r2SCAN+rVV10 run on Ge1 S4 Sn1 (#12) finished: volume per atom = 23.1 Å³ per atom
HSE06 hybrid DFT run on selenium(I) bromide (#41) finished: calculated energy gap = 2.32 eV
DFT (PBE) run on titanous chloride (#12), without spin polarization finished: volume per atom = 27.1 Å³ per atom [expt.: TiCl3 (C2/m): volume = 23.39 Å³/atom (diffraction)]
HSE06+D3 run on Br5 Cs1 Pb2 (#65) finished: calculated smallest direct band-gap energy Eg,dir = 2.54 eV, ρ_calc = 5.21 g/cm³, ΔE vs. competing phases = 71 meV/atom
r2SCAN meta-GGA run on Ga2 Hf2 Os5 Ta1 (#166) finished: ρ_calc = 17.38 g/cm³, ΔE vs. competing phases = 53 meV/atom, cohesive energy (E_coh) = 7.15 eV/atom, DOS at EF = 0.42 per eV per atom
LAK run on Bi1 N1 Pb3 (#221) (remark: doubtful) finished: density of states within about 0.2 eV of the Fermi energy = 0.492 states/eV per atom
DFT (PBEsol) run on N2 Sc1 Y1 (#156), lattice parameters set to YAlN2 values finished: mean distance to the closest neighbouring atom = 2.048 Å, ⟨dNN⟩ (Sc site, 4-fold coordination) = 2.047 Å
DFT (PBEsol) run on SiO2 (Cc) finished: bulk modulus B = 16 GPa [expt.: SiO2 (amorphous, fused quartz): bulk modulus = 36.4 GPa (ultrasonic)]